Simulation summary

hexagonal Mn3Sn by PBEsol+SOC => density of states within about 0.2 eV of the Fermi level 0.855 states/eV per atom, largest spin moment on one atom 3.201 μB, largest orbital moment on one atom, in size 0.010 μB; vs experimental value: ordered moment 3 μB (hexagonal, AB-stacked breathing kagome, for Mn, neutron diffraction)
CaYPd4Al2(11-20) surface (space group P-6m2), 4.3 Å thick by mBEEF (remark: doubtful) => density of states within about 0.2 eV of the Fermi level 0.557 states/eV per atom
face-centered tetragonal In by HSE06 => density of states within about 0.2 eV of the Fermi level 0.381 states/eV per atom, mean Fermi velocity 17.64 10⁵ m/s
W2P3 (space group C2/m) by EV93 => density of states within about 0.2 eV of the Fermi level 0.326 states/eV per atom
YSc4Pd5(110) surface (space group P4/mmm), 9.4 Å thick by PBEsol (remark: doubtful) => density of states within about 0.2 eV of the Fermi level 0.700 states/eV per atom
RuRh3 (space group P63/mmc), (0001) surface, 6.5 Å film by HSE06 (remark: doubtful) => density of states within about 0.2 eV of the Fermi level 1.362 states/eV per atom
IrCu4Ag (space group P3m1), +3% uniaxial strain parallel to [11-20] by r2SCAN (remark: doubtful: the average over energy may be far from the value at the Fermi level itself, and can even change the other way) => density of states within about 0.2 eV of the Fermi level 0.516 states/eV per atom
Hf3ZrC2Sn2 (space group P3m1) by vdW-DF2 => density of states within about 0.2 eV of the Fermi level 0.396 states/eV per atom
LaFeSi (space group P4/nmm), (100) in-plane biaxial strain of +3% by PBEsol => density of states within about 0.2 eV of the Fermi level 0.930 states/eV per atom, energy relative to the unstrained cell 13.16 meV/atom, mean in-plane stress, positive in tension 3.413 GPa
NiAs-type TiAs (space group P63/mmc), +4.5% shear strain between [11-20] and [1-100] by LAK => density of states within about 0.2 eV of the Fermi level 0.758 states/eV per atom, mean Fermi velocity 3.163 10⁵ m/s, energy relative to the unstrained cell 6.408 meV/atom, shear stress 2.487 GPa
MoSSe (space group P2_1/m), in the unit cell of SnSSe by r2SCAN+rVV10 => density of states within about 0.2 eV of the Fermi level 0.151 states/eV per atom, spin polarisation near the Fermi level 99.37 %, largest spin moment on one atom 1.714 μB
beta1-Cu3Al (space group Fm-3m), (110) in-plane biaxial strain of -1.5% by WC => density of states within about 0.2 eV of the Fermi level 0.263 states/eV per atom, mean Fermi velocity 11.77 10⁵ m/s, energy relative to the unstrained cell 5.423 meV/atom, mean in-plane stress, positive in tension -5.156 GPa
Mn2CoGe (space group F-43m), (001) in-plane biaxial strain of -1% by WC (remark: doubtful) => density of states within about 0.2 eV of the Fermi level 1.161 states/eV per atom, mean Fermi velocity 1.430 10⁵ m/s, spin polarisation near the Fermi level 7.94 %, largest spin moment on one atom 3.089 μB
Ti2CuAl3 (space group R-3m), (11-20) in-plane biaxial strain of +0.75% by PBEsol => density of states within about 0.2 eV of the Fermi level 0.946 states/eV per atom, spin polarisation near the Fermi level -5.57 %, largest spin moment on one atom 0.155 μB, energy relative to the unstrained cell 1.530 meV/atom, mean in-plane stress, positive in tension 2.190 GPa
LaYSn2 (space group P4/mmm), in the unit cell of LaYAl2 by r2SCAN => density of states within about 0.2 eV of the Fermi level 1.146 states/eV per atom, mean Fermi velocity 3.229 10⁵ m/s, Drude plasma energy (mean over directions) 4.246 eV, Drude plasma energy (in the basal plane) 4.240 eV, Drude plasma energy (along c) 4.258 eV, resistivity times mean free path, ρλ (mean over directions) 11.87 10⁻¹⁶ Ω m²
ZrRuSe (space group F-43m), in the unit cell of ZrRuTe by r2SCAN => density of states within about 0.2 eV of the Fermi level 0.190 states/eV per atom, mean Fermi velocity 2.334 10⁵ m/s
La4YCu5 (space group P4/mmm) by r2SCAN => density of states within about 0.2 eV of the Fermi level 0.785 states/eV per atom
Nb2CSe2 (space group R-3m), +2% biaxial strain in the (0001) plane, other dimensions held by r2SCAN+D3(BJ) (remark: doubtful: the average over energy may be far from the value at the Fermi level itself, and can even change the other way) => density of states within about 0.2 eV of the Fermi level 0.241 states/eV per atom
CoO2 (space group R-3m) by MS-B86bl => density of states within about 0.2 eV of the Fermi level 0.707 states/eV per atom, mean Fermi velocity 1.856 10⁵ m/s, spin polarisation near the Fermi level -92.78 %, largest spin moment on one atom 0.675 μB
C54 TiGe2, (001) in-plane biaxial strain of +1% by HSE06 => density of states within about 0.2 eV of the Fermi level 0.268 states/eV per atom, energy relative to the unstrained cell 1.742 meV/atom, mean in-plane stress, positive in tension 1.955 GPa
Pd2Au2Al(001) surface (space group I4/mmm), 9.0 Å thick by LDA => density of states within about 0.2 eV of the Fermi level 0.273 states/eV per atom
Ti4MoCo3(110) surface (space group P4/mmm), 4.3 Å thick by HSE06 (remark: doubtful) => density of states within about 0.2 eV of the Fermi level 0.537 states/eV per atom
Ta5Mo (space group Cmmm), at 16 GPa by LAK => density of states within about 0.2 eV of the Fermi level 0.979 states/eV per atom
TaAu3 (space group P-6m2) by HSE06 => density of states within about 0.2 eV of the Fermi level 0.352 states/eV per atom, mean Fermi velocity 7.412 10⁵ m/s